According to lab measurements, CaMgC2O6 (R-3, hexagonal axes, Z = 3, diffraction) has a unit-cell volume of 321.3 Å³.
According to lab measurements, BaBPO5 (P3121, 24 atoms per cell, diffraction) has a unit-cell volume of 305.9 Å³.